Simulation summary

We ran r2SCAN+rVV10 shifted to the HSE06 gap on AmBr$_{6}$Cs$_{2}$ (space group #164) and found that its n$_{∞}$ is 2.31, its ε$_{∞}$ is 5.33, its RI at 589 nm is 1.74, its birefringence Δn at long wavelengths is 0.475, its birefringence at a wavelength of 589 nm is 0.645 and its direct absorption onset at α = 1 μm⁻¹ is 0.85 eV. Measurements on AlN (F-43m) find a static permittivity of 8.07 (film, from the ellipsometric dielectric function). We ran r2SCAN meta-GGA on AlN (space group #216) and found that its static dielectric constant κ is 8.0. When C$_{12}$H$_{10}$Cl$_{2}$HgN$_{4}$O$_{2}$ (space group #13) is calculated with r2SCAN+rVV10, the elastic modulus c$_{11}$ is 38.9 GPa, the elastic modulus c$_{12}$ is 7.9 GPa, the elastic modulus c$_{13}$ is 16.4 GPa, the elastic modulus c$_{22}$ is 32.1 GPa, the elastic modulus c$_{23}$ is 12.2 GPa and the elastic modulus c$_{33}$ is 22.9 GPa. When L21 AlNbRu$_{2}$ is calculated with r2SCAN meta-GGA, the nearest-neighbour Ru–Al distance is 2.66 angstrom and the nearest-neighbour Ru–Nb distance is 2.66 angstrom. When O$_{2}$V (space group #14) is calculated with r2SCAN+U, the width of the fully spin-polarized energy window below the VBM is 1.95 eV and the energy separation between the spin-up and spin-down conduction band minima is 1.05 eV. We ran r2SCAN meta-GGA on ScMgPdCu (space group F-43m) and found that its interband ε$_{2}$ at 0.5 eV is 113, its interband ε$_{2}$ at 0.75 eV is 26, its interband ε$_{2}$ at 1 eV is 9.7, its interband ε$_{2}$ at 1.25 eV is 5.5, its interband ε$_{2}$ at 1.5 eV is 4.0 and its interband ε$_{2}$ at 2 eV is 3.6. When Al$_{2}$CuNb (space group #123) is calculated with HSE06 hybrid DFT, the V/N is 14.8 Å^3/atom. We ran r2SCAN meta-GGA on RhSnTi (space group #8) (remark: signs depend on the cell's orientation) and found that its NLO coefficient d33 is -365 pm/V, its NLO coefficient d11 is -125 pm/V, its NLO coefficient d32 is -122 pm/V, its NLO coefficient d12 is -31.7 pm/V, its NLO coefficient d13 is -23.4 pm/V and its NLO coefficient d31 is -13.8 pm/V. We ran r2SCAN meta-GGA on Cu$_{2}$GaPd$_{4}$ (space group #1) and found that its plasma energy is 4.53 eV, its r.m.s. Fermi speed is 5.41 ×10⁵ m/s, its bulk resistivity × electron mean free path is 13.9 ×10⁻¹⁶ Ω m², its minimum unscreened plasma frequency is 4.23 eV, its maximum plasma energy ħω_p is 4.89 eV and its product of resistivity and electron mean free path along the most favourable axis is 12.4 ×10⁻¹⁶ Ω m². We ran r2SCAN+rVV10 on GeIr$_{2}$Se$_{5}$ (space group #10) and found that its Ge 4s PDOS per atom integrated over occupied states is 1.4, its occupied Ge 4s band center relative to the valence band maximum is -8.82 eV, its Ge 4p PDOS per atom integrated over occupied states is 2.3, its Ir 5d PDOS per atom integrated over occupied states is 7.7, its occupied Ir 5d band center relative to the valence band maximum is -3.04 eV and its Se 4p PDOS per atom integrated over occupied states is 4.2. We ran DFT (PBEsol) on KInMo2O8 (space group P-3m1) and found that its ΔE$_{f}$ is -2.01 eV/atom. When the (001) surface of Zr4CuO2 (space group Cmcm) is calculated with r2SCAN meta-GGA, the γ$_{surf}$ is 1.60 J/m^2.